First-principles data

Formula & Symmetry & Case & Theory & Result & experiment \\
\hline
SrTh2N2F4 & I4/mmm & temperature: 300 & Boltzmann equation in PBEsol & PBEsol-BTE ⟨κ_lat⟩ at 300 K 6.09 W/m·K & - \\
tetragonal InPS₄ & No. 82 & - & PBEsol & computed band-gap energy 2.27 eV & band gap 3.44 eV \\
orthorhombic RbMn₄AsS₃ & No. 38 & - & r2SCAN+rVV10 & net magnetic moment μ 0.00 μB per atom & - \\
ZnAlAsSe & R3m & - & DD-RSH-CAM with spin-orbit coupling & computed minimum direct energy gap less the fundamental gap with the dielectric-dependent range-separated hybrid DD-RSH-CAM 0.00 eV & - \\
tetragonal KScOF₂ & No. 123 & - & r2SCAN+rVV10 & formation enthalpy -3.60 eV per atom & - \\
tetragonal zinc aluminum selenide & No. 82 & - & HSE06 & computed Eg^dir 3.36 eV & band gap 3.52 eV (13 K, optical energy gap) \\
tetragonal BaTl₂Ga₂ & No. 139 & - & PBEsol with the coupling to phonons & γ 4.48 mJ/(mol K²) & - \\
orthorhombic K₅AuO₂I₂ & No. 55 & - & DD-r2SCANH with spin-orbit coupling & excess of the smallest direct bandgap over the fundamental bandgap at the DD-r2SCANH level 0.04 eV & - \\
monoclinic ordered W₀.₇₅Mo₀.₂₅Se₀.₇₅S₀.₇₅Te₀.₅ & No. 6 & - & PBE+D3(BJ) & mh* (harmonic average over directions) 0.881 m_0; ΔH_mix relative to W₃MoS₆Te₂ (Pm) and W₃MoSe₆Te₂ (Pm) 13.09 meV per atom & - \\
FeVF6 & R-3 & - & r2SCAN+U & cell volume per atom 12.5 A^3/atom & - \\
antiperovskite CdCNi3 & Pm-3m & - & PBEsol & cell volume per atom 11.0 A^3/atom & - \\
cubic LiMgPdAl & No. 216 & - & r2SCAN & ρ 4.51 g cm⁻³; energy above the convex hull of competing phases -4 meV per atom; energy of cohesion 3.31 eV per atom; total DOS at the Fermi energy 0.31 per eV per atom & - \\